Computed values

HfZrB4 (space group Pmmm)
functional: PET-OMAD-S (machine-learned potential)
Hill shear modulus: 207.3 GPa
Hill Young's modulus EH: 477.6 GPa
Poisson's ratio (Hill): 0.152
aggregate compressional wave velocity VP: 7.606 km s⁻¹
shear sound speed (polycrystalline): 4.872 km s⁻¹
θD from elastic constants: 741.7 K
measured: HfZrB4 (alloy, P6/mmm): Young's modulus 528.2 GPa (98% dense, micro-indentation)